Calculated properties

Q: What does r2SCAN with HSE06 band edges give for TiCu2Al on top of 3C-SiC(001) (remark: this method failed its lab check)?
A: The electron barrier is 0.39 eV and the hole barrier is 1.83 eV.

Q: What does r2SCAN+rVV10 give for indium(III) selenide (space group Cc)?
A: The formation energy is -0.67 eV per atom.
Measurements on In2Se3 (phase not stated) find a formation enthalpy of -82 kcal/mol (298 K).

Q: What does PBEsol+DMFT at 600 K with a fixed double counting give for SnV2C MAX phase (space group P63/mmc) (double counting: fixed, bands: pbesol, kelvin: 600)?
A: The magnetic ions' share of the states at the poorer edge of the gap by DMFT, taken as 0 if there is no gap or a wide band sets it is 0.00 %.

Q: What does HSE give for UKO2S (space group P4mm)?
A: The calculated band gap is 3.05 eV.

Task: estimate the r²SCAN result for LaZn2GeC (space group Cmcm) (+0.8% biaxial strain in the (001) plane).
Answer: density of states within about 0.2 eV of the Fermi level 0.409 states/eV per atom, energy relative to the unstrained cell 1.136 meV/atom and mean in-plane stress, positive in tension 1.246 GPa

Task: estimate the r2SCAN+rVV10 result for AgCd2InSe4 (space group I-42m).
Answer: mean Bader basin volume (Ag) 24.1 Å³, mean Bader basin volume (Cd) 22.1 Å³, mean Bader basin volume (In) 21.2 Å³ and mean Bader basin volume (Se) 33.6 Å³

Q: What does r²SCAN give for Mo6InSe8 Chevrel phase?
A: The shear modulus is 16 GPa and the Young's modulus is 42 GPa.

Task: estimate the r²SCAN result for V2YB6 (space group P6/mmm) (remark: metallic, and in good metals electrons carry most of the heat).
Answer: bulk over shear modulus 1.07, longitudinal sound speed 9.55 km/s, transverse sound speed 6.16 km/s, mean sound speed 6.76 km/s, Debye temperature 956 K and minimum lattice thermal conductivity 2.7 W/(m K)

Task: estimate the r2SCAN+rVV10 result for C12H18N4O6U (space group P-1).
Answer: magnetic moment 0.00 μB per atom

Q: What does r²SCAN give for Ti2CaO5 (space group Pmmn)?
A: The density is 3.49 g/cm³, the energy above competing phases is 24 meV/atom and the cohesive energy is 6.59 eV/atom.

Q: What does r²SCAN give for BiSnRb (space group P63mc)?
A: The shear modulus is 12 GPa and the Young's modulus is 31 GPa.

Task: estimate the PET-OMat-S (machine-learned potential) result for PdIrHf2 (space group I4/mmm).
Answer: volume 17.9 Å³ per atom

Task: estimate the r²SCAN result for In2Ti2N (space group P63/mmc).
Answer: formation energy -0.94 eV per atom

Q: What does r²SCAN give for BiRhMg3 (space group Pmma)?
A: The states at the Fermi level is 0.26 per eV per atom.

Task: estimate the r2SCAN+U result for IrMnBa2O6 (space group Fm-3m) (at 300 K).
Answer: median free path (heat carriers) 12 nm, median speed (heat carriers) 2.7 km/s and median lifetime (heat carriers) 5.0 ps

Task: estimate the r2SCAN+D4 result for corundum-type titanium(III) oxide (space group R-3c).
Answer: volume 10.2 Å³ per atom
As measured, it has a volume of 10.44 Å³/atom (diffraction).

Q: What does r²SCAN give for Rh3LaAs2 (space group C2/m)?
A: The states at the Fermi level is 0.34 per eV per atom.

Q: What does PBE0 give for fluorine in an interstitial position paired with molybdenum at the indium position (F(i)–Mo(In)) in bixbyite indium oxide (space group Ia-3) (remark: Mo_In–F_i(+2) is lower with its parts further apart)?
A: The transition level above valence band (+2/+1) is 2.21 eV.

Q: What does HSE give for RbZnAuSe2 (space group Cmme)?
A: The calculated band gap is 2.43 eV.

Q: What does r²SCAN give for Pd2CoS4 (space group Imma)?
A: The bulk modulus is 120 GPa.

Q: What does SOGGA give for C15 Co2Yb (+3% biaxial strain in the (001) plane)?
A: The volume is 13.8 Å³ per atom.
As measured, unstrained Co2Yb (Fd-3m) has a volume of 15.04 Å³/atom (diffraction).

Task: estimate the r²SCAN result for MoNdBO6 (space group P21/c) (remark: 4f levels left out).
Answer: energy above hull 14 meV/atom and density 5.13 g/cm³

Q: What does r²SCAN give for InGa5As6 (space group P31m) (+3% uniaxial strain along [11-20])?
A: The lowest optical phonon at the zone centre (negative if imaginary) is 55.70 cm⁻¹.

Task: estimate the r²SCAN result for AuAgBa4 (space group P4/mmm).
Answer: absorption of a small sphere in water (400 to 700 nm) 38 μm²/μm³ and absorption of a small sphere in water (700 to 1350 nm) 8.7 μm²/μm³